MgZn2-type Al2Hf; optB86b-vdW; ΔHf: -0.44 eV per atom
BiLiSSe [R3m]; r2SCAN; Bi 6s orbital occupancy per atom: 2.0; mean energy of the filled bismuth 6s states measured from the valence band edge: -10.04 eV; Bi 6p orbital occupancy per atom: 2.2; Se 4p orbital occupancy per atom: 4.7; mean energy of the filled selenium 4p states measured from the valence band edge: -2.11 eV; S 3p orbital occupancy per atom: 4.9
rock-salt europium sulfide; r2SCAN0; G_iso: 38.0 GPa; orientation-averaged Young's modulus: 92.2 GPa; isotropic Poisson's ratio: 0.215; second-order elastic constant C11: 130 GPa; second-order elastic constant C12: 16.1 GPa; second-order elastic constant C13: 16.1 GPa; vs lab value: C11 = 131 GPa (cubic, 77 K), C12 = 11 GPa (ultrasonic velocity)
diplatinum silicide [P-62m]; r2SCAN with spin–orbit coupling (remark: The undoped crystal's own electrons and holes change the coefficient by 10 μV/K or more up to 10²¹ per cm³ at 300 K, up to 10²¹ at 600 K and up to 10²¹ at 900 K, and the second set's often at heavier doping and lower temperature too. Those values hang on the overlap, and on giving electrons and holes the same relaxation time. HSE06 gives these bands no gap); S (undoped, τ ∝ 1/DOS, 300 K): -3 μV K⁻¹; S (undoped, τ ∝ 1/DOS, 600 K): -6 μV K⁻¹; S (undoped, τ ∝ 1/DOS, 900 K): -15 μV K⁻¹